First-principles data

When Mo3S4 [R-3] is calculated with MACE-MPA-0 (machine-learned potential), the formation energy from the elements is -0.69 eV per atom. When B31 RhGe is calculated with GGA-PBEsol, the average volume per atom is 14.9 Å3/atom. Experimentally, it has a volume of 15.01 Å³/atom (diffraction). We ran r²SCAN on monoclinic Hg7Ag2P8Br6 [C2/m] and found that its C44 is 25.8 GPa, its C55 is 23.4 GPa, its C66 is 8.1 GPa, its C15 is 7.4 GPa, its C25 is 1.0 GPa and its C35 is 6.4 GPa. When rhombohedral Th2CN [R-3m] is calculated with r²SCAN, the compression modulus is 170 GPa. When tr6-CaGe2 is calculated with r²SCAN, the imaginary part of the dielectric constant due to interband transitions at 0.5 eV is 0.71, the imaginary part of the dielectric constant due to interband transitions at 0.75 eV is 2.0, the imaginary part of the dielectric constant due to interband transitions at 1 eV is 3.5, the imaginary part of the dielectric constant due to interband transitions at 1.25 eV is 4.9, the imaginary part of the dielectric constant due to interband transitions at 1.5 eV is 8.0 and the imaginary part of the dielectric constant due to interband transitions at 2 eV is 13. When hexagonal CeRuSnH2 (cerium ruthenium tin hydride) [P6_3/mmc] is calculated with r²SCAN, the formation energy from the elements is -0.53 eV per atom. We ran r2SCAN+U on MgV4O8 [C2] and found that its avg. Bader charge (Mg) is 1.76 e, its avg. Bader charge (V) is 2.05 e and its avg. Bader charge (O) is -1.25 e. When monoclinic K3PO4·7H2O [P2_1] is calculated with HSE, the calculated direct gap Eg^dir is 6.30 eV and the calculated band gap including spin-orbit coupling is 6.30 eV.